DFT results

formula & space group & case & method & remark & result & expt. \\
\hline
HoSCl & Pmmn & under 2 GPa pressure & rev-vdW-DF2 & doubtful: the cells may be in different spin or electronic states, so their differences needn't come from the stated change & largest on-site spin moment 3.759 Bohr magnetons & - \\
HfTa$_2$VO$_8$ & C222 & under 6 GPa pressure & hybrid DFT (HSE06) & - & largest on-site spin moment 2.490 Bohr magnetons & - \\
Fe$_2$Ga$_2$S$_5$ & P6$_3$/mmc & 2D slab, 1 layer thick & HISS & not the ground state & largest on-site spin moment 3.652 Bohr magnetons & - \\
rhombohedral LaNiO$_3$(11-20) surface & - & t$_{film}$ = 8.1 Å & hybrid DFT (HSE06) & - & largest on-site spin moment 1.086 Bohr magnetons & - \\
SrMoF$_6$ & I4/m & uniaxial strain ∥ [110]: +1% & hybrid DFT (HSE06) & - & largest on-site spin moment 1.749 Bohr magnetons & - \\
Ba$_2$TiMnO$_6$ & Fm-3m & - & PBEsol+U & not the ground state & largest on-site spin moment 3.028 Bohr magnetons & - \\
alpha-Cu$_2$V$_2$O$_7$(010) surface & - & t$_{film}$ = 5.1 Å & HISS & not the ground state & largest on-site spin moment 0.764 Bohr magnetons & - \\
PbMn2Cl6 & P-31m & (11-20) surface, 9.7 Å film & hybrid DFT (HSE06) & - & largest on-site spin moment 4.622 Bohr magnetons & - \\
Ni$_2$SiO$_4$ & Fd-3m & - & MVS & - & largest on-site spin moment 1.674 Bohr magnetons & Ni2SiO4 (Pnma): ordered moment 2.03 μB (for Ni, 2 K, neutron powder diffraction) \\
FeTeO$_3$F & P2$_1$/c & - & AK13 & not the ground state & largest on-site spin moment 4.168 Bohr magnetons & - \\
CoB2O4 & C2/c & - & DFT (r2SCAN) & not the ground state & largest on-site spin moment 2.653 Bohr magnetons & - \\
CrGa & Fd-3m & - & hybrid DFT (HSE06) & - & largest on-site spin moment 3.923 Bohr magnetons & - \\
Ni$_2$ZrSnO$_6$ & R3 & ferromagnetic & optB88-vdW & - & largest on-site spin moment 1.560 Bohr magnetons & - \\
CuSnGeO$_5$ & C2/c & - & PBEsol+SOC & - & largest on-site spin moment 0.585 Bohr magnetons; maximum magnitude of the site-projected orbital moment 0.048 Bohr magnetons & - \\
MnHfF$_6$ & R-3 & constrained to the MnTiF$_6$ lattice & hybrid DFT (HSE06) & - & largest on-site spin moment 4.470 Bohr magnetons & - \\
ZnB2CrO6 & No. 148 & - & r²SCAN+rVV10 & - & largest on-site spin moment 1.895 Bohr magnetons & - \\